Calculated properties

When Sr2Pt3InGe4 in P-4m2 is calculated with r2SCAN, the enthalpy of formation is -0.7 eV per atom.
When LaScC2 in No. 10 is calculated with r2SCAN+rVV10, the enthalpy of formation is -0.3 eV per atom.
We ran r2SCAN on Ta5Ni in No. 12 and found that its enthalpy of formation is 0.0 eV per atom.
When PtCuSb in No. 64 is calculated with r2SCAN, the enthalpy of formation is -0.2 eV per atom.
When K2WMo2ReO12 in No. 166 is calculated with r2SCAN, the enthalpy of formation is -2.1 eV per atom.
When antifluorite Li2Se in Fm-3m is calculated with r2SCAN, the enthalpy of formation is -1.4 eV per atom. Measurements on it find a formation enthalpy of -442.3 kJ/mol (calorimetry).
We ran r2SCAN+rVV10 on Rb2MgTiS4 in No. 82 and found that its enthalpy of formation is -1.6 eV per atom.
When SrTeSe3 in No. 62 is calculated with r2SCAN+rVV10, the enthalpy of formation is -0.9 eV per atom.
When Mg7Si2B10 in No. 187 is calculated with r2SCAN, the enthalpy of formation is -0.1 eV per atom.
We ran r2SCAN on K4OBrI in No. 107 and found that its enthalpy of formation is -1.6 eV per atom.
We ran r2SCAN on Bi8CuGa16S31 in No. 1 and found that its enthalpy of formation is -0.7 eV per atom.
When Ca7B2 in No. 123 is calculated with r2SCAN, the enthalpy of formation is -0.1 eV per atom.
When Cd2AuGaTe4 in I-4 is calculated with r2SCAN+rVV10, the enthalpy of formation is -0.4 eV per atom.
When Cr2Nb11O8 in No. 139 is calculated with r2SCAN, the enthalpy of formation is -1.6 eV per atom.
We ran optB88-vdW on ordered In0.5Ga0.5Te in No. 164 (remark: doubtful: it includes the strain energy of another functional's geometry) and found that its enthalpy of formation is -0.3 eV per atom.
When La2AuZn4Ge3 in No. 115 is calculated with r2SCAN, the enthalpy of formation is -0.6 eV per atom.
We ran r2SCAN on LaAuGa3 in I4mm and found that its enthalpy of formation is -0.7 eV per atom.
When NaSr2AcTe4 in No. 10 is calculated with HSE06, the enthalpy of formation is -1.8 eV per atom.
We ran MACE-MPA-0 (machine-learned potential) on ordered Cs0.5Rb0.5O in No. 44 and found that its enthalpy of formation is -1.1 eV per atom.
When Na2PdPtIn in P3m1 is calculated with r2SCAN+rVV10, the enthalpy of formation is -0.3 eV per atom.
When SrCa2Cd3Se6 in No. 5 is calculated with PBEsol, the enthalpy of formation is -1.2 eV per atom.
When Y2CSe in R-3m is calculated with r2SCAN, the enthalpy of formation is -1.4 eV per atom.
When CaLaPd2 in No. 225 is calculated with r2SCAN, the enthalpy of formation is -0.7 eV per atom.
When La2O2(SO4) in No. 15 is calculated with vdW-DF2, the enthalpy of formation is -2.9 eV per atom.
We ran r2SCAN on LaCuOS in No. 129 and found that its enthalpy of formation is -2.3 eV per atom.
When CsBeCrS3 in No. 63 is calculated with r2SCAN, the enthalpy of formation is -1.2 eV per atom.
When K3CrF6 in Fm-3m is calculated with r2SCAN+U, the enthalpy of formation is -3.1 eV per atom. Measurements on K3CrF6 (phase not stated) find a formation enthalpy of -2977 kJ/mol.
When Sc2InN3 in No. 63 is calculated with HSE06, the enthalpy of formation is -1.3 eV per atom.
When ScHfN2 in No. 166 is calculated with HSE06 (remark: doubtful: it includes the strain energy of another functional's geometry), the enthalpy of formation is -2.0 eV per atom.
We ran r2SCAN+D3 on Co2B in No. 140 and found that its enthalpy of formation is -0.2 eV per atom.
When Hf3TiCr2Si4 in No. 38 is calculated with PBEsol, the enthalpy of formation is -0.7 eV per atom.
When Bi(NO3)3 in No. 14 is calculated with r2SCAN+rVV10, the enthalpy of formation is -0.5 eV per atom.